| Formula | Space group | Functional | Result | experimental value |
|---|---|---|---|---|
| cubic B12Sc | - | LDA | volume 7.5 Å³ per atom | volume 7.80 Å³/atom (diffraction) |
| triclinic C18H10Cl2N2O | P-1 | r²SCAN+rVV10 | volume 11.3 Å³ per atom | - |
| hexagonal AgMg4Y | P-62m | r2SCAN | shear modulus 17.7 GPa; Young's modulus 47.4 GPa; Poisson ratio 0.34; density 3.57 g/cm³; hydrostatic bulk modulus 48.8 GPa; universal anisotropy index 3.6 | - |
| tetragonal CoHf2Mo | P4/mmm | r2SCAN | nearest neighbours (Hf–Co) 2.79 Å; nearest neighbours (Hf–Mo) 2.83 Å | - |